| Compound | Space group | System | measured | Method | Remark | Result |
|---|---|---|---|---|---|---|
| HoFe2Si2 | I4/mmm | - | - | DFT (r2SCAN) | metallic, and in good metals electrons carry most of the heat | B/G 1.85; longitudinal acoustic velocity 5.66 km/s; vt 3.17 km/s; Debye sound velocity vD 3.53 km/s; θD 423 K; κL,min 1.1 W/m-K |
| NdAc7O8Te4 | P2_1/m | - | - | DFT (r2SCAN) | - | volume 24.3 Å³ per atom |
| RbTl2NpF8 | I-4m2 | - | - | r2SCAN+U | - | Np 6d electron count per atom (filled states) 1.3; barycentre of the filled part of the Np 6d band referenced to the valence band edge Ev -4.14 eV; Np 5f electron count per atom (filled states) 3.3; barycentre of the filled part of the Np 5f band referenced to the valence band edge Ev -1.75 eV; F 2p electron count per atom (filled states) 5.5; barycentre of the filled part of the F 2p band referenced to the valence band edge Ev -2.89 eV |
| YNiB4 | I4/mmm | - | - | DFT (r2SCAN) | - | C11 402 GPa; C12 110 GPa; C13 61.5 GPa; C33 497 GPa; C44 125 GPa; C66 145 GPa |
| TlPuTeO6 | Ima2 | - | - | r2SCAN+U | - | calculated band gap 1.42 eV |
| orthorhombic PdGe(101) contact to cubic BP(110) | - | - | - | r2SCAN+rVV10 with HSE06 band edges | this method failed a lab check: a barrier's change between two metals on one substrate | barrier height ΦBn 1.32 eV; barrier height ΦBp 0.631 eV |
| Au5SnSi | P4/mmm | - | - | DFT (r2SCAN) | - | Au 5d electron count per atom (filled states) 9.7; barycentre of the filled part of the Au 5d band referenced to the Fermi energy -4.91 eV; Sn 5s electron count per atom (filled states) 1.7; barycentre of the filled part of the Sn 5s band referenced to the Fermi energy -7.19 eV; Sn 5p electron count per atom (filled states) 2.9; barycentre of the filled part of the Sn 5p band referenced to the Fermi energy -3.98 eV |
| Nb7Ni | R-3m | -1% uniaxial strain along [11-20] | - | PET-OMat-S (machine-learned potential) | - | ΔE vs. the undeformed cell 0.394 meV/atom; applied uniaxial stress (σ > 0 for tension) -0.728 GPa |
| zinc-blende MgTe | - | - | band gap 3.6 eV | r2SCAN+rVV10 | - | calculated band gap 3.07 eV |
| Gd2ZrO5 | Cmcm | - | - | DFT (r2SCAN) | - | C11 213 GPa; C12 118 GPa; C13 86.3 GPa; C22 256 GPa; C23 92.4 GPa; C33 246 GPa |
| Ni3ZnN | Pm-3m | O substituting for N, 1 in 8 | - | DFT (LDA) | doubtful: it includes the strain energy of another functional's geometry | substitution energy -0.16 eV |
| C26H20N2S6 | P-1 | - | - | r2SCAN+rVV10 | - | conduction-band effective mass 8.30 mₑ |
| chalcopyrite-type ZnSiP2 | - | C dopant on a P site | - | r2SCAN with HSE06 band edges | - | (0/−) charge transition level above the VBM 0.04 eV; (0/−) charge transition level below the CBM 1.94 eV |
| Bi2Te3 | R3m | - | - | r2SCAN+rVV10 and r2SCAN | signs depend on the cell's orientation | piezoelectric coefficient d15 15.1 pC/N; piezoelectric coefficient d22 -2.5 pC/N; piezoelectric coefficient d31 -0.2 pC/N; piezoelectric coefficient d33 5.0 pC/N |
| HfPd7As2 | I4/mmm | - | - | DFT (r2SCAN) | - | mean Bader basin volume V_Bader of Hf 12.6 Å³; mean Bader basin volume V_Bader of Pd 17.3 Å³; mean Bader basin volume V_Bader of As 15.2 Å³ |
| LaNiGa | P21/c | - | - | DFT (r2SCAN) | - | G 25 GPa; Young's modulus of elasticity 66 GPa |